Within r²SCAN+rVV10 with HSE06 band edges, Pnma MoO3(100) on Cc Cu2SiSe3(010) is found to have a valence-band edge of MoO₃ above that of Cu₂SiSe₃ of -2.49 eV and a conduction-band edge of MoO₃ above that of Cu₂SiSe₃ of -0.699 eV.

monoclinic Ag₂HgSiTe₃Se in Cm, #8 was studied in r²SCAN with spin–orbit coupling (remark: The undoped crystal's own electrons and holes change the coefficient by 10 μV/K or more up to 10¹⁸ per cm³ at 600 K and up to 10¹⁹ at 900 K, and the second set's often at heavier doping and lower temperature too. Those values, of which some even have their sign reversed, hang on the gap, and on giving electrons and holes the same relaxation time. r2SCAN usually makes a gap too narrow. HSE06 gives these bands a gap of 0.83 eV), where its σ/τ (undoped, 300 K) equals 0.00020 ×10¹⁸ per Ω m s, its σ/τ (undoped, 600 K) equals 0.048 ×10¹⁸ per Ω m s and its σ/τ (undoped, 900 K) equals 0.43 ×10¹⁸ per Ω m s.

Within DFT (r2SCAN), orthorhombic lithium indium fluoride LiInF₄ in Pbcn, #60 (300 K) is found to have a median group velocity v_g of the heat carriers in the direction of maximum thermal conductivity of 2.0 km/s and a median τ_ph (heat carriers, highest-κ direction) of 5.8 ps.

triclinic C₅H₁₂Cl₂N₄OZn in P-1, #2 was studied in r²SCAN+rVV10, where its shear modulus G equals 4.9 GPa, its elastic modulus equals 12.9 GPa, its ν equals 0.32, its mass density equals 1.83 g/cm³, its bulk modulus B equals 10.3 GPa and its A^U equals 6.0.

Within DFT (r2SCAN), tetragonal intermetallic La₂MgAg₃Sn₄ in P-4m2, #115 is found to have a σ_abs/V for a small spherical nanoparticle in water at λ = 400–700 nm of 14 μm²/μm³ and a σ_abs/V for a small spherical nanoparticle in water at λ = 700–1350 nm of 5.4 μm²/μm³.

Within DFT (r2SCAN), tetragonal indium gallium fluoride In₅GaF₈ in I-4, #82 is found to have a hole eff. mass (ab plane) of 3.1 m_0 and a hole effective mass along c of 14 m_0.

orthorhombic intermetallic Zr₁₁Fe₄Zn₉ in Cmmm, #65 was studied in DFT (r2SCAN), where its mean atoms-in-molecules (AIM) charge on Zr equals 1.21 e, its mean atoms-in-molecules (AIM) charge on Fe equals -1.27 e and its mean atoms-in-molecules (AIM) charge on Zn equals -0.91 e.

Within DFT (r2SCAN), tetragonal intermetallic Au₆ZnAl in I4/mmm, #139 is found to have a bulk modulus K of 146 GPa.

Within hybrid DFT (HSE06), monoclinic K₂Na₃P₃O₁₀ in C2/c, #15 is found to have a calculated direct band gap of 6.31 eV and a calculated SOC-corrected band gap of 6.31 eV.

The (11-20) surface of rhombohedral intermetallic Fe₈Al₃ in R-3m, #166 was studied in DFT (r2SCAN), where its E_vac − E_F equals 4.7 eV.

Sc2O3 in C2/m was studied in HSE06+BSE, where its binding energy of the lowest zero-momentum exciton equals 0.576 eV, its lowest dipole-allowed exciton energy equals 5.120 eV and its real part of the complex refractive index at 589 nm with excitonic effects equals 2.136. In the lab, Sc2O3 (phase not stated) shows a refractive index of 1.994 (at 589 nm, only one index listed).

monoclinic intermetallic PdAg₈Au₃ in P2/m, #10 was studied in DFT (r2SCAN), where its interband part of Im ε(ω) at a photon energy of 0.5 eV equals 112, its interband part of Im ε(ω) at a photon energy of 0.75 eV equals 34, its interband part of Im ε(ω) at a photon energy of 1 eV equals 13, its interband part of Im ε(ω) at a photon energy of 1.25 eV equals 6.7, its interband part of Im ε(ω) at a photon energy of 1.5 eV equals 5.0 and its interband part of Im ε(ω) at a photon energy of 2 eV equals 5.3.

tetragonal intermetallic Mg₇Ga in I4/mmm, #139 was studied in DFT (r2SCAN), where its E_f equals 0.0 eV atom⁻¹.

tetragonal intermetallic Sr₂MgPd₃Ga₄ in P-4m2, #115 was studied in DFT (r2SCAN), where its minimum palladium–gallium bond distance d_min equals 2.55 Å, its minimum magnesium–gallium bond distance d_min equals 2.67 Å and its minimum strontium–gallium bond distance d_min equals 3.34 Å.

Within r²SCAN+D3(BJ), cinnabar (mercury sulfide) (+0.75% [0001]/[1-100] shear strain) is found to have a strain-induced change in total energy of 0.080 meV atom⁻¹ and a τ_shear of 0.141 GPa.

Within rVV10, tetragonal uranium copper silicide UCu₂Si₂ in P4/nmm, #129 is found to have a net magnetic moment μ of 0.4 μB/atom. Experiment gives UCu2Si2 (I4/mmm) a saturation moment per atom of 0.31 μB (single crystal, 4.2 K, magnetisation).